First-principles data

When RhKF6 [R-3, no. 148] (under an applied pressure of 20 GPa) is calculated with DFT-PBEsol, the theoretical band gap is 0.00 eV.

We ran DFT-r2SCAN on hexagonal close-packed ruthenium and found that its rate of change of the top mode's frequency with pressure is 2.1 cm-1/GPa, its Grüneisen parameter γi of the highest-wavenumber mode is 2.73, its γ_min for phonon modes with ω ≥ 50 cm-1 is 1.4 and its incompressibility is 338 GPa. As measured, it has a bulk modulus of 319.1 GPa (hcp, powder, 300 K, XRD compression curve to 151 GPa).

When P-3m1 ZrTe2(0001) on P4/nmm Ta2Se(001) is calculated with r²SCAN+rVV10, the work of separation is 0.447 J/m2, the minimum interfacial distance is 3.60 Å and the work function of ZrTe2 minus that of Ta2Se is 1.27 eV.

We ran r²SCAN+rVV10 shifted to the HSE06 gap on Ag2Ba3S4 [C2/m, no. 12] and found that its long-wavelength limit of the optical refractive index n∞ is 2.37, its ion-clamped dielectric constant is 5.61, its n at 589 nm is 2.52, its long-wavelength refractive-index anisotropy is 0.045, its refractive-index anisotropy at 589 nm is 0.070 and its direct-transition absorption onset at α = 1 × 10⁴ cm⁻¹ is 2.80 eV.

When melt-quenched amorphous Fe64Ni21B15 is calculated with DFT-r2SCAN (remark: a learned potential made the glass; this method failed its lab check), the κ_lat at T = 300 K is 0.98 W/(m·K).

We ran DFT-r2SCAN on Pd12La4P [I4mm, no. 107] and found that its lanthanum 5d occupation number per atom is 2.1, its mean energy of the filled lanthanum 5d states measured from the Fermi level is -3.44 eV, its lanthanum 4f occupation number per atom is 0.2, its mean energy of the filled lanthanum 4f states measured from the Fermi level is -2.98 eV, its palladium 4d occupation number per atom is 9.3 and its mean energy of the filled palladium 4d states measured from the Fermi level is -3.38 eV.

We ran DFT-HSE06 on MgAg2GeTe4 [I-4, no. 82] and found that its theoretical minimum direct band gap is 1.09 eV.

When the neutral oxygen interstitial (O(i)) in GaAuAg2F6 [C2/m, no. 12] (supercell size: 30 atoms, reference: pure elements) is calculated with DFT-HSE06 (remark: doubtful: it includes the strain energy of another functional's geometry), the E_form is 2.45 eV.

When Y6IrSe5 [C2/m] is calculated with r²SCAN+rVV10, the mass per unit volume is 6.37 g/cc, the signed distance to the hull of all other phases (positive above) is -59 meV/atom, the cohesive energy is 5.83 eV atom⁻¹ and the density of states at the Fermi level is 0.58 per eV per atom.

When C2H20CdN6O12S2 [P-1, no. 2] is calculated with r²SCAN+rVV10, the zz component of the Cd electric-field-gradient tensor in its principal axis system is -2.54 ×10²¹ V/m², the EFG asymmetry parameter η at the Cd site is 0.38, the zz component of the C electric-field-gradient tensor in its principal axis system is 2.87 ×10²¹ V/m², the EFG asymmetry parameter η at the C site is 0.04, the zz component of the S electric-field-gradient tensor in its principal axis system is -0.78 ×10²¹ V/m² and the EFG asymmetry parameter η at the S site is 0.95.

When AuPTe [Cm, no. 8] (uniaxial strain ∥ [010]: +1.2%) is calculated with WC (remark: doubtful: the k-mesh, or the interpolation on it, may be too coarse), the electronic DOS in a window of about ±0.2 eV centered on the Fermi energy is 0.307 states/eV per atom.

We ran DFT-r2SCAN on SnMo3Nb3Ge [R3, no. 146] and found that its Nb–Mo nearest-neighbor distance is 2.51 Å, its Nb–Ge nearest-neighbor distance is 2.84 Å and its Mo–Sn nearest-neighbor distance is 2.86 Å.